r2SCAN run on CaLa₂Mg [P4/mmm] finished: average volume per atom = 35.8 A^3/atom
r2SCAN run on Ba₃ZrF₁₀ [Cmcm] finished: average volume per atom = 15.9 A^3/atom
PBEsol run on Rb₂WOCl₅ [I4mm], uniaxial [001] strain of +0.75% finished: average volume per atom = 26.4 A^3/atom
r2SCAN run on pyrite-type SiN₂, uniaxial [111] strain of +1% finished: average volume per atom = 7.4 A^3/atom
r2SCAN run on K₃TeO₃F₃ [R3] (remark: doubtful: two programs disagree under PBEsol) finished: average volume per atom = 17.1 A^3/atom
r2SCAN run on MnIr₅ [P2/m] finished: average volume per atom = 14.0 A^3/atom
r2SCAN run on Ba2HfZrO6 [Fm-3m], -1% biaxial strain in the (001) plane finished: average volume per atom = 14.4 A^3/atom
r2SCAN+rVV10 run on NaScPuCl₆ [P-31c] finished: average volume per atom = 26.3 A^3/atom
PBEsol run on SrIr2O6 [P-31m] finished: average volume per atom = 13.7 A^3/atom
r2SCAN run on Mg₂FeRhAs₂ [Ibam] finished: average volume per atom = 16.6 A^3/atom
PBEsol run on Sn₇Si₅ [Pm] finished: average volume per atom = 27.6 A^3/atom
LDA run on Sn2CGe [P63mc], -3.6% biaxial strain in the (10-10) plane finished: average volume per atom = 19.8 A^3/atom
r2SCAN run on Yb₂Pd₃Ga₉ [C2/c] finished: average volume per atom = 16.9 A^3/atom [experimental value: volume = 17.00 Å³/atom (298 K, diffraction)]
PBEsol run on hexagonal Ni₃In, uniaxial [1-100] strain of -1.6% finished: average volume per atom = 12.4 A^3/atom
r2SCAN run on Mg3Zn3S2Te4 [Cm] finished: average volume per atom = 27.4 A^3/atom
LDA run on AlSb [P4₂/mnm] finished: average volume per atom = 30.4 A^3/atom [experimental value: AlSb (F-43m): volume = 28.86 Å³/atom (diffraction)]
r2SCAN+D3(BJ)-ATM run on LiInI₄O₁₂ [P-1] finished: average volume per atom = 15.0 A^3/atom
rSCAN run on beta-HgS, uniaxial [111] strain of -3.6% finished: average volume per atom = 25.9 A^3/atom [experimental value: unstrained HgS (F-43m): volume = 25.05 Å³/atom (diffraction)]
r2SCAN run on HgMnGa4S8 [P-4] finished: average volume per atom = 22.4 A^3/atom
HSE06 run on YCuTe₂ [Cm] finished: average volume per atom = 28.5 A^3/atom
r2SCAN run on NaSrCu [Cmcm] finished: average volume per atom = 32.2 A^3/atom
r2SCAN+U run on NaFeCr2O8 [C2/m] finished: average volume per atom = 13.4 A^3/atom
r2SCAN+rVV10 run on LuOAt [P4/nmm] finished: average volume per atom = 23.7 A^3/atom
r2SCAN+rVV10 run on SrCaPbCl₆ [P4₂nm] finished: average volume per atom = 31.2 A^3/atom